First-principles data

Rb2Ba2Sr2W2O11 [C2]
functional: r²SCAN
crystallographic density D$_{x}$: 6.23 g/cm^3
atomisation energy per atom: 5.70 eV atom⁻¹

Sc2O3 [R-3c]
functional: PBE
crystallographic density D$_{x}$: 3.85 g/cm^3
energy above the lowest-energy combination of other phases: 39 meV/atom
atomisation energy per atom: 7.03 eV atom⁻¹
observed: Sc2O3 (Ia-3): density = 3.86 g/cm³ (calculated theoretical (pore-free) density), cohesive energy = 7.03 eV per atom (with the zero-point motion left in, extrapolated to 0 K, from enthalpies of formation and atomisation)

Sc$_{2}$CF$_{2}$ [P$\bar{3}$m1, no. 164]
functional: r²SCAN
crystallographic density D$_{x}$: 3.70 g/cm^3
energy above the lowest-energy combination of other phases: -63 meV/atom
atomisation energy per atom: 6.18 eV atom⁻¹

AuZrHf [I4mm, no. 107]
functional: r²SCAN
crystallographic density D$_{x}$: 12.45 g/cm^3
energy above the lowest-energy combination of other phases: -5 meV/atom
atomisation energy per atom: 5.62 eV atom⁻¹
density of states at the Fermi level: 0.37 per eV per atom

GaPtTi [P6$_{3}$/mmc, no. 194]
functional: r²SCAN
crystallographic density D$_{x}$: 11.33 g/cm^3
energy above the lowest-energy combination of other phases: 17 meV/atom
atomisation energy per atom: 5.29 eV atom⁻¹
density of states at the Fermi level: 0.43 per eV per atom

TiBr$_{2}$ [P$\bar{3}$m1, no. 164]
functional: r2SCAN+U+rVV10
crystallographic density D$_{x}$: 4.23 g/cm^3
energy above the lowest-energy combination of other phases: -86 meV/atom
observed: density = 4.66 g/cm³ (CdI2 type, X-ray diffraction)

Bi$_{3}$PbBa$_{2}$Sb$_{2}$ [Cmmm, no. 65]
functional: optB86b-vdW
crystallographic density D$_{x}$: 8.68 g/cm^3
energy above the lowest-energy combination of other phases: 51 meV/atom
density of states at the Fermi level: 0.68 per eV per atom

Lu$_{3}$BO$_{6}$ [Cmc2$_{1}$, no. 36]
functional: PBE
crystallographic density D$_{x}$: 8.89 g/cm^3
energy above the lowest-energy combination of other phases: 70 meV/atom
atomisation energy per atom: 6.97 eV atom⁻¹

Rh$_{3}$Sb [Pm$\bar{3}$m, no. 221]
functional: r²SCAN
crystallographic density D$_{x}$: 11.81 g/cm^3
energy above the lowest-energy combination of other phases: 9 meV/atom
atomisation energy per atom: 4.99 eV atom⁻¹
density of states at the Fermi level: 0.38 per eV per atom

CuSiO$_{3}$ [Pmma, no. 51]
functional: PBE
crystallographic density D$_{x}$: 3.38 g/cm^3
energy above the lowest-energy combination of other phases: 80 meV/atom
atomisation energy per atom: 5.31 eV atom⁻¹

Gd$_{2}$NF$_{2}$ [P$\bar{3}$m1, no. 164]
functional: r²SCAN
crystallographic density D$_{x}$: 8.29 g/cm^3
energy above the lowest-energy combination of other phases: 77 meV/atom
atomisation energy per atom: 5.91 eV atom⁻¹
density of states at the Fermi level: 0.34 per eV per atom

VTiAs$_{2}$ [P$\bar{3}$m1, no. 164]
functional: r²SCAN
crystallographic density D$_{x}$: 5.98 g/cm^3
energy above the lowest-energy combination of other phases: 6 meV/atom
atomisation energy per atom: 4.63 eV atom⁻¹
density of states at the Fermi level: 0.53 per eV per atom